Computed values

| formula | space group | case | functional | volume [Å³/atom] | experimental value |
|---|---|---|---|---|---|
| Al1 Co1 Ir1 Mn1 | #129 | - | PET-OMat-S (machine-learned potential) | 13 | - |
| Mg1 Nb2 Si1 | #86 | - | r²SCAN | 18 | - |
| Co1 Ni3 Si4 Ti4 | #6 | uniaxial strain ∥ [010]: -3% | PET-OMat-S (machine-learned potential) | 13 | - |
| FeB-type ZrGe | - | - | GGA-PBEsol | 18 | - |
| Ba1 Ga2 Ge2 O8 | #14 | - | revPBE+D3 | 16 | volume = 15.61 Å³/atom (diffraction) |
| Ti3Mn | Fm-3m | - | r2SCAN+rVV10 | 16 | - |
| Nb1 Ni2 Ti1 Zn2 | #164 | under biaxial strain of +1.5% in the (0001) plane | GGA-PBEsol | 13 | - |
| In0.938Mo0.062N | #186 | randomly substituted solid solution | r²SCAN | 16 | - |
| LiPaSeS2 | P21/m | - | r²SCAN | 23 | - |
| S4 V1 Zr1 | #164 | - | LDA | 18 | - |
| Zr3Ni4Si3Ge | Imm2 | -3% biaxial strain in the (001) plane | MACE-MPA-0 (machine-learned potential) | 14 | - |
| Nd1 Rh1 Sn1 | #189 | - | r²SCAN | 22 | - |
| Mn4 Ru1 Ta1 | #216 | under biaxial strain of -2% in the (111) plane | HISS | 12 | - |
| Au2 S1 | #224 | - | r2SCANh | 24 | volume = 21.09 Å³/atom (diffraction) |
| Al1 Hf5 | #65 | - | PET-MAD-S 1.6 (machine-learned potential) | 21 | - |
| I6 Li1 U1 | #5 | - | r2SCAN+rVV10 | 40 | - |